When AgHg2InS4 [I-42m, no. 121] (+2% uniaxial strain along [001]) is calculated with SOGGA, the volume is 24.4 Å³/atom.
Experimentally, Co2(PO4)Cl (C2/c) has a volume of 13.02 Å³/atom (diffraction). We ran r2SCAN+U on Co2(PO4)Cl [C2/c, no. 15] and found that its volume is 13.1 Å³/atom.
We ran DFT-PBEsol on CdHg3SSeTe2 [Cm, no. 8] and found that its volume is 30.5 Å³/atom.
We ran r2SCAN+rVV10 on NaTl2YBr6 [P2_1/c, no. 14] and found that its volume is 32.1 Å³/atom.
We ran DFT-r2SCAN on CuPd2Te2 [Ibam] and found that its volume is 19.6 Å³/atom.
Experimentally, CaCO3·H2O (P31) has a volume of 10.14 Å³/atom (diffraction). We ran r2SCAN+rVV10 on monohydrocalcite (CaCO3·H2O) and found that its volume is 9.8 Å³/atom.
When TiNbPt3Al3 [Pmm2, no. 25] is calculated with PET-OMat-S (machine-learned potential), the volume is 15.7 Å³/atom.
Measurements on C2H7BaO8P (P21/c) find a volume of 10.58 Å³/atom (293 K, diffraction). When C2H7BaO8P [P2_1/c, no. 14] is calculated with r2SCAN+rVV10, the volume is 10.2 Å³/atom.
We ran r2SCAN+D4 on POFCl2 [P2_1/c, no. 14] (at 4 GPa) and found that its volume is 17.2 Å³/atom.
We ran DFT-r2SCAN on Cs2KAg2F7 [I4/mmm] and found that its volume is 18.5 Å³/atom.
When BaZnAs [C2/m] is calculated with r2SCAN+rVV10, the volume is 28.9 Å³/atom.
Experimentally, Cd2GeO4 (Pnma) has a volume of 13.54 Å³/atom (diffraction). We ran DFT-r2SCAN on olivine-type Cd2GeO4 and found that its volume is 13.8 Å³/atom.
We ran DFT-HSE06 on C4H7BrAtNS2 [Cc, no. 9] and found that its volume is 17.3 Å³/atom.
We ran DFT-r2SCAN on Mg3VO4 [Cmmm, no. 65] and found that its volume is 9.4 Å³/atom.
When CuIn3As2Te2 [P-4m2, no. 115] is calculated with HSE06+D3, the volume is 28.1 Å³/atom.
When C16H17NO [Pc] is calculated with r2SCAN+rVV10, the volume is 8.7 Å³/atom.
When CsCaCl3 [P4/mbm, no. 127] is calculated with DFT-PBEsol, the volume is 30.6 Å³/atom.
When RbNaCdTe2 [I-4m2] is calculated with vdW-DF-cx, the volume is 34.1 Å³/atom.
When ordered In0.6Ga0.4Sb [C2, no. 5] is calculated with r2SCAN+rVV10, the volume is 32.0 Å³/atom.
We ran DFT-r2SCAN on Al2B2SbAs3 [Cm] and found that its volume is 19.4 Å³/atom.
We ran rVV10 on Ti2ZrS4Se2 [P3m1, no. 156] (-1% biaxial strain in the (0001) plane) and found that its volume is 21.4 Å³/atom.
When ordered Mg0.25Cd0.75S [P-43m, no. 215] (-0.8% biaxial strain in the (001) plane) is calculated with PET-OMat-S (machine-learned potential), the volume is 25.2 Å³/atom.
When Ta2Ru2IrCo3 [C2/m, no. 12] is calculated with DFT-r2SCAN, the volume is 13.3 Å³/atom.
As measured, Co2N (Pnnm) has a volume of 9.52 Å³/atom (diffraction). When Co2N [Pbcn, no. 60] is calculated with SevenNet-0 (machine-learned potential), the volume is 9.2 Å³/atom.